Computed values

When B4Fe3Ir2Y2 in No. 69 is calculated with DFT-r2SCAN, the Fermi-level DOS including spin-orbit effects is 0.49 per eV per atom and the E_coh (SOC) is 5.90 eV atom⁻¹. When the (110) facet of CaPt2Y in No. 225 (4.9 Å film) is calculated with DFT-HSE06, the calculated energy band gap is 0.00 eV. We ran DFT-HSE06 on C6Cu3LiNa2 in No. 155 and found that its calculated energy band gap is 2.92 eV. When TaFeP in Pnma is calculated with BEEF-vdW, the density of states N(E) averaged over approximately EF ± 0.4 eV is 0.428 states/eV per atom. When HfS8V2W in No. 25 (on the lattice of V2TiWS8) is calculated with HSE06+D3(BJ), the calculated energy band gap is 0.00 eV. When delafossite copper(I) gallium oxide in No. 166 is calculated with PBE0 (remark: without LO-TO splitting), the top zone-centre optical mode is 732 cm⁻¹. Experimentally, it has a highest zone-centre phonon of 729 cm⁻¹ (rhombohedral delafossite, Raman spectroscopy). We ran r²SCAN+U and PBEsol+U on Mo2O9Sr3Ti in No. 5 (remark: signs depend on the cell's orientation) and found that its e34 coefficient is 0.26 C/m2 and its e36 coefficient is -0.16 C/m2. We ran DFT-r2SCAN on BaCuF7Mg in No. 14 and found that its root-mean-square displacement of Ba along one axis at 298 K is 0.093 Å, its root-mean-square displacement of Cu along one axis at 298 K is 0.076 Å, its root-mean-square displacement of Mg along one axis at 298 K is 0.085 Å and its root-mean-square displacement of F along one axis at 298 K is 0.104 Å.